Calculations on hexagonal ZrCrGe (space group #189) with DFT-r2SCAN yield a volume of 17 Å³ per atom. Calculations on monoclinic Ag4HfTe3S (space group #8) with DFT-HSE06 yield a softest optical mode frequency at q = 0 (negative if unstable) of 27.31 cm⁻¹. With DFT-PBEsol, we obtain for BaPtGaSn2 (space group I4mm) a softest optical mode frequency at q = 0 (negative if unstable) of 66.97 cm⁻¹, an ab-plane electron-phonon resistivity at 300 K of 26.50 μΩ cm, a phonon contribution to the c-axis resistivity at 300 K of 19.39 μΩ cm, a λ of 0.332 and an electron MFP at 300 K of 11.46 nm. With DFT-r2SCAN, we obtain for orthorhombic CrThS3 (space group #62) a B/G ratio of 2.03, a longitudinal speed of sound of 4.66 km s⁻¹, a transverse acoustic velocity of 2.54 km s⁻¹, a Debye sound velocity vD of 2.84 km s⁻¹, a ΘD of 307 K and a κL,min of 0.72 W/mK. Calculations on orthorhombic AcMoO3 (space group #74) with r2SCAN+U yield a distance to the convex hull of 9 meV per atom, a calculated density of 8.79 g cm⁻³ and a formation enthalpy with spin-orbit coupling of -2.930 eV atom⁻¹. Calculations on orthorhombic PtSnTe (space group #29) with r2SCAN + spin-orbit coupling (remark: The undoped crystal's own electrons and holes change the coefficient by 10 μV/K or more up to 10¹⁹ per cm³ at 300 K, up to 10²⁰ at 600 K and up to 10²⁰ at 900 K, and the second set's often at heavier doping and lower temperature too. Those values hang on the gap, and on giving electrons and holes the same relaxation time. r2SCAN usually makes a gap too narrow. HSE06 gives these bands a gap of 0.17 eV) yield an intrinsic electrical conductivity in the c direction divided by the relaxation time at 300 K of 0.58 ×10¹⁸ per Ω m s, an intrinsic electrical conductivity in the c direction divided by the relaxation time at 600 K of 3.1 ×10¹⁸ per Ω m s and an intrinsic electrical conductivity in the c direction divided by the relaxation time at 900 K of 7.7 ×10¹⁸ per Ω m s. With DFT-r2SCAN, we obtain for tetragonal Mg4MoRh5 (space group #123) a hyperbolic window width of 0.00 eV and an avg. Im ε_inter for λ from 800 to 2500 nm of 35. With DFT-PBEsol, we obtain for Sc2S3 (space group R-3c) (+0.8% biaxial strain in the (11-20) plane) a volume of 21 Å³ per atom. Calculations on rhombohedral MgTe (space group #166) (+0.5% biaxial strain in the (0001) plane) with r2SCAN+D3(BJ) yield a softest optical mode frequency at q = 0 (negative if unstable) of 63.31 cm⁻¹. With r2SCAN+rVV10, we obtain for tetragonal TaO2(100)/rhombohedral MgCN2(11-20), lattice match 4 a smallest cross-interface atomic separation of 1.96 Å and an interface dipole potential of 2.09 eV. Calculations on tetragonal Cs2Ca2AsP (space group #99) with mBEEF yield a formation energy of -1.0 eV atom⁻¹. With r2SCAN with HSE06 band edges, we obtain for a Si-for-As substitution (SiAs) in tetragonal ZnAs2 (space group #96) (site 8b at 0.17 0.69 0.45, in the growth that favours it most) a formation energy ΔEf with the Fermi level at the center of the bandgap of 1.04 eV. Calculations on trigonal CdTc2O8 (space group #164) with r2SCAN+rVV10 shifted to the HSE06 gap yield a static index of refraction (electronic only) of 2.10, a high-frequency dielectric constant of 4.42, a n(589 nm) of 2.18, a Δn(λ → ∞) of 0.014, an optical anisotropy Δn (589 nm) of 0.014 and a reciprocal dispersive power of 21. With HSE06 + spin-orbit coupling, we obtain for mobile holes (h⁺) in t-CPPD (Ca2P2O7·2H2O) (remark: The holes are so heavy that they may hop rather than move in bands, which the calculation assumes) a maximum power factor divided by relaxation time at 300 K of 6.3 ×10¹⁰ W/(m K² s), a maximum power factor divided by relaxation time at 600 K of 7.2 ×10¹⁰ W/(m K² s) and a maximum power factor divided by relaxation time at 900 K of 6.9 ×10¹⁰ W/(m K² s). Calculations on In2As2STe5 (space group R3m) with B3PW91 yield a computed min. direct gap of 1.308 eV. With DFT-HSE06, we obtain for monoclinic Y5SbS5 (space group #12) a computed Eg^SOC of 0.00 eV. Calculations on tetragonal YFe2Al2B (space group #123) with DFT-r2SCAN yield an orbital-resolved DOS at EF for Y 4d (eV⁻¹ per Y atom) of 0.87, an orbital-resolved DOS at EF for Fe 3d (eV⁻¹ per Fe atom) of 0.72, an orbital-resolved DOS at EF for Al 3p (eV⁻¹ per Al atom) of 0.18 and an orbital-resolved DOS at EF for B 2p (eV⁻¹ per B atom) of 0.085. Calculations on tetragonal Co2ZrSi2 (space group #139) with PET-OMat-S (machine-learned potential) yield a GH of 98.82 GPa, an aggregate Young's modulus Y (VRH) of 249.3 GPa, an elastic stiffness coefficient c11 of 285.7 GPa, an elastic stiffness coefficient c12 of 126.0 GPa, an elastic stiffness coefficient c13 of 111.6 GPa and an elastic stiffness coefficient c33 of 297.0 GPa. Calculations on monoclinic K4Nb2O7 (space group #12) with DFT-r2SCAN yield a VB1–VB2 splitting of 0.10 eV. Calculations on triclinic C21H44LiN3Si2 (space group #1) with r2SCAN+rVV10 yield an elastic constant C45 of 1.3 GPa, an elastic constant C46 of 0.0 GPa and an elastic constant C56 of 0.5 GPa. Calculations on Y6BiP3S2 (space group C2/m) with DFT-r2SCAN yield an imaginary part of the interband dielectric function at 0.5 eV of 9.3, an imaginary part of the interband dielectric function at 0.75 eV of 3.3, an imaginary part of the interband dielectric function at 1 eV of 3.3, an imaginary part of the interband dielectric function at 1.25 eV of 2.6, an imaginary part of the interband dielectric function at 1.5 eV of 3.2 and an imaginary part of the interband dielectric function at 2 eV of 4.4. With r2SCAN with HSE06 band edges, we obtain for an Al-for-Ti substitution (AlTi) in baddeleyite-type TiO2 (space group #14) (in the growth that favours it most) an energy of formation for net charge +1 with the electron chemical potential at the VBM of 1.79 eV, an energy of formation for net charge 0 with the electron chemical potential at the VBM of 2.26 eV and an energy of formation for net charge -1 with the electron chemical potential at the VBM of 2.79 eV. Calculations on monoclinic LiCa2Si2 (space group #12) with DFT-r2SCAN yield a magnetic moment of 0.0 μB per atom. Calculations on AgV on amorphous ZrO2 with r2SCAN with HSE06 band edges (remark: a learned potential made the glass; doubtful) yield a p-type SBH of 3.97 eV. Calculations on rhombohedral SbSiTe3 (space group #148) with DFT-HSE06 yield a computed smallest valence-to-conduction band separation at the same k-point of 0.92 eV. Experimentally, SbSiTe3 (R-3) has a band gap of 0.6 eV (powder, optical absorption edge). Calculations on orthorhombic BaLa2GeN4 (space group #63) with DFT-r2SCAN yield an average net Bader charge per Ba atom of 1.42 e, an average net Bader charge per La atom of 1.87 e, an average net Bader charge per Ge atom of 1.67 e and an average net Bader charge per N atom of -1.71 e. With DFT-r2SCAN, we obtain for hexagonal Sc3Mg3PdAu2 (space group #189) a volume-normalised absorption cross-section of a small spherical particle in water over 400–700 nm of 26 μm²/μm³ and a volume-normalised absorption cross-section of a small spherical particle in water over 700–1350 nm of 5.0 μm²/μm³. Calculations on monoclinic Sr2CuAg (space group #11) with DFT-r2SCAN yield a volume of 30 Å³ per atom. With r2SCAN+rVV10, we obtain for cubic KBi2 (space group #227) a shear modulus of elasticity of 9.2 GPa, an elastic modulus (E) of 25.4 GPa, a Poisson's ratio (μ) of 0.38, a calculated density of 7.17 g cm⁻³, an inverse volume compressibility of 34.5 GPa and a universal anisotropy of 0.03. Calculations on monoclinic La8RhSb2 (space group #12) with DFT-r2SCAN yield an electric field gradient (EFG) Vzz at rhodium nuclei of -3.98 ×10²¹ V/m², a Rh-site field-gradient asymmetry parameter of 0.29, an electric field gradient (EFG) Vzz at antimony nuclei of -3.87 ×10²¹ V/m², a Sb-site field-gradient asymmetry parameter of 0.63, a Sb quadrupolar coupling constant CQ (absolute value) of 50.8 MHz and a highest Sb NQR frequency of 14.3 MHz. Calculations on MnPd2Au3 (space group Fddd) with DFT-r2SCAN yield a Pd quadrupolar coupling constant CQ (absolute value) of 39.6 MHz and a highest Pd NQR frequency of 11.7 MHz. With r2SCAN+rVV10, we obtain for triclinic LaGeP2 (space group #1) a volume of 22 Å³ per atom.